Calculations on trigonal Lu2In3Ga3N8 (space group P3m1) with r2SCAN meta-GGA yield a frequency of the lowest Γ-point optical mode (negative values denote imaginary frequencies) of 33.10 cm⁻¹.

Calculations on trigonal ordered In0.75Al0.25As (space group P3m1) ((0001) in-plane biaxial strain of +0.75%) with HSE06 hybrid DFT yield a frequency of the lowest Γ-point optical mode (negative values denote imaginary frequencies) of 39.49 cm⁻¹.

With r2SCAN meta-GGA, we obtain for monoclinic B4N2AsP (space group Pm) (at 1.5 GPa) a frequency of the lowest Γ-point optical mode (negative values denote imaginary frequencies) of 174.2 cm⁻¹.

Calculations on Ti3Ru2Ga (space group P4/mmm) (on the lattice of Ti3Fe2Ga) with DFT (PBEsol) yield a frequency of the lowest Γ-point optical mode (negative values denote imaginary frequencies) of 124.2 cm⁻¹.

With DFT (PBEsol), we obtain for tetragonal Sc5Co4Ge (space group P4/mmm) a frequency of the lowest Γ-point optical mode (negative values denote imaginary frequencies) of 62.26 cm⁻¹.

Calculations on tetragonal Zr4IrGa (space group I422) with HSE06 hybrid DFT yield a frequency of the lowest Γ-point optical mode (negative values denote imaginary frequencies) of 15.64 cm⁻¹.

Calculations on monoclinic Bi3SbS3Te3 (space group Pm) (uniaxial [010] strain of -2.4%) with rVV10 yield a frequency of the lowest Γ-point optical mode (negative values denote imaginary frequencies) of 17.18 cm⁻¹.

With DFT (PBEsol), we obtain for Ni2NbPO7 (space group Cm) (remark: not the ground state) a frequency of the lowest Γ-point optical mode (negative values denote imaginary frequencies) of 79.15 cm⁻¹.

Calculations on cubic CrCu3 (space group Fm-3m) with r2SCAN meta-GGA (remark: not the ground state) yield a frequency of the lowest Γ-point optical mode (negative values denote imaginary frequencies) of 162.0 cm⁻¹.

Calculations on β-silicon nitride with DFT (PBEsol) yield a frequency of the lowest Γ-point optical mode (negative values denote imaginary frequencies) of 174.2 cm⁻¹, an isotropic average of the lattice thermal conductivity tensor at room temperature of 157.6 W m⁻¹ K⁻¹, a lattice thermal conductivity κ⊥ (normal to c) at room temperature of 106.4 W m⁻¹ K⁻¹, a lattice thermal conductivity κL along c at room temperature of 260.1 W m⁻¹ K⁻¹ and an average lattice thermal conductivity of the isotopically pure crystal at room temperature of 164.5 W m⁻¹ K⁻¹. Experimentally, it has a thermal conductivity of 29 W/(m K) (ceramic, hot-pressed sintered body), a thermal conductivity of 69 W/(m K) (in the basal plane, 300 K) and a thermal conductivity of 180 W/(m K) (β, single crystal, along c, single grain within a sintered ceramic, thermoreflectance microscopy).

With DFT (PBEsol), we obtain for BeCuGaSe3 (space group Cm) a frequency of the lowest Γ-point optical mode (negative values denote imaginary frequencies) of 66.20 cm⁻¹.

With PBE0, we obtain for AlGaP2O8 (space group C2) a frequency of the lowest Γ-point optical mode (negative values denote imaginary frequencies) of 41.08 cm⁻¹.